Calculated properties

Task: estimate the DFT-r2SCAN result for Na₂MgCl₄(111) surface (space group Pbam) (terminated by 2 Cl over Na).
Answer: height of occupied surface states above the valence-band maximum (VBM) 0.30 eV and direction-averaged surface stress (tensile positive) 0.1 N/m

When GeO2 (P42/mnm) is measured, the thermal conductivity is 52.9 W/(m K) (film, 1100 nm, along c, 300 K, time-domain thermoreflectance).
Q: What does DFT-r2SCAN give for GeO₂ (space group I4̄2d) (evaluated at temperature T = 300 K)?
A: The lattice thermal conductivity along the a axis is 12 W/(m·K), the lattice thermal conductivity along the b axis is 12 W/(m·K) and the κ_lat (c axis) is 7.9 W/(m·K).

Experiment gives C4H6O3 (P21/c) a volume of 8.72 Å³/atom (110 K, diffraction).
Q: What does r²SCAN+rVV10 give for C₄H₆O₃ (space group P2₁/c)?
A: The volume is 8.0 Å³/atom.

Task: estimate the DFT-r2SCAN result for Ag₅Bi (space group Cmmm).
Answer: imaginary part of the interband dielectric function at 3 eV 8.3 and imaginary part of the interband dielectric function at 5 eV 4.8

Task: estimate the r²SCAN+rVV10 result for AcS (space group Fm-3m).
Answer: unscreened Drude plasma energy 6.14 eV, position of the lowest plasmon resonance 2.79 eV, interband absorption edge 0.46 eV, extent of the optically clear region above the plasmon energy 1.44 eV, plasmonic FOM (−Re ε/Im ε) at 633 nm 3.2 and percentage of solar radiation absorbed by an opaque slab 27 %

Q: What does DFT-r2SCAN give for Ca₄MgSi₂N₆ (space group Fddd)?
A: The single-crystal elastic constant C11 is 275 GPa, the single-crystal elastic constant C12 is 42.8 GPa, the single-crystal elastic constant C13 is 36.7 GPa, the single-crystal elastic constant C22 is 191 GPa, the single-crystal elastic constant C23 is 67.0 GPa and the single-crystal elastic constant C33 is 205 GPa.

Measurements on ReSi2 (I4/mmm) find a formation enthalpy of -16.6 kcal/mol, or -0.24 eV/atom (MoSi2 type, 298 K).
Task: estimate the DFT-PBEsol result for tetragonal ReSi₂.
Answer: formation energy -0.28 eV per atom

Task: estimate the DFT-r2SCAN result for Ti2MnPt2CuMg2 (space group P-4m2).
Answer: stiffness matrix element C33 217.0 GPa, stiffness matrix element C44 92.23 GPa, Poisson's ratio νH in the Hill approximation 0.290, polycrystalline longitudinal elastic wave velocity vl 5.248 km s⁻¹, S-wave velocity of the polycrystalline material 2.852 km s⁻¹ and θD from elastic constants 387.3 K

Q: What does DFT-r2SCAN give for SrLa2O4 (space group Fd-3m)?
A: The formation energy is -3.41 eV per atom.

Task: estimate the DFT-PBEsol result for Cu(Co) in Li₂CoGeS₄ (space group Pc) (1 of 4 replaced).
Answer: M_tot per cell 9.989 μB and largest single-site spin moment (m_max) 2.186 μB

Task: estimate the DFT-r2SCAN result for Sr₂MnRh₄Sb₃ (space group P4̄m2).
Answer: volume 21.2 Å³/atom

Q: What does DFT-r2SCAN give for Pd3Au3In (space group R-3m) (remark: elastically unstable)?
A: The ρ is 13.4 g/cc.